{"formula": "MgMnSe2", "sg": "P-4m2", "xc": "hybrid DFT (HSE06)", "calculated direct gap E_g^dir [eV]": 3.46}
{"formula": "Hg2GeTe4", "sg": "I-4", "experiment": "band gap 0.4 eV (polycrystal, Goldsmid-Sharp estimate from the measured Seebeck maximum)", "xc": "r²SCAN+rVV10", "calculated direct gap E_g^dir [eV]": 0.43, "calculated electronic band gap E_g with SOC included [eV]": 0.19}
{"formula": "hexagonal Ga2S3", "sg": "P61", "experiment": "Ga2S3 (Cc): band gap 2.8 eV; Ga2S3 (monoclinic, Cc): band gap 3.05 eV (single crystal, 300 K, thermoreflectance)", "xc": "hybrid DFT (HSE06)", "calculated direct gap E_g^dir [eV]": 2.93, "calculated electronic band gap E_g with SOC included [eV]": 2.93}
{"formula": "Ba2LaFe3O9", "sg": "P-3m1", "xc": "hybrid DFT (HSE06)", "calculated direct gap E_g^dir [eV]": 0.67}
{"formula": "InSbS3", "sg": "Pnma", "xc": "hybrid DFT (HSE06)", "calculated direct gap E_g^dir [eV]": 2.28, "calculated electronic band gap E_g with SOC included [eV]": 2.10, "calculated direct band gap with SOC [eV]": 2.24}
{"formula": "MgCdS2", "sg": "P4/mmm", "xc": "DFT (r2SCAN)", "calculated direct gap E_g^dir [eV]": 2.03}
{"formula": "C10H13BrO4S", "sg": "P-1", "xc": "hybrid DFT (HSE06)", "calculated direct gap E_g^dir [eV]": 4.90, "calculated electronic band gap E_g with SOC included [eV]": 4.90}
{"formula": "Re2O5(SO4)2", "sg": "Pba2", "xc": "hybrid DFT (HSE06)", "calculated direct gap E_g^dir [eV]": 3.99, "calculated electronic band gap E_g with SOC included [eV]": 3.82, "calculated direct band gap with SOC [eV]": 3.84}
{"formula": "Cs2TlPaS4", "sg": "P2/m", "xc": "hybrid DFT (HSE06)", "calculated direct gap E_g^dir [eV]": 2.30, "calculated electronic band gap E_g with SOC included [eV]": 1.84, "calculated direct band gap with SOC [eV]": 2.06}
{"formula": "BiTe4I", "sg": "P3m1", "xc": "hybrid DFT (HSE06)", "calculated direct gap E_g^dir [eV]": 1.14}
{"formula": "NaMoCl6", "sg": "P42/m", "xc": "hybrid DFT (HSE06)", "calculated direct gap E_g^dir [eV]": 1.48}
{"formula": "Tl2TiI4Cl2", "sg": "C2/m", "xc": "hybrid DFT (HSE06)", "calculated direct gap E_g^dir [eV]": 1.89, "calculated electronic band gap E_g with SOC included [eV]": 1.64, "calculated direct band gap with SOC [eV]": 1.80}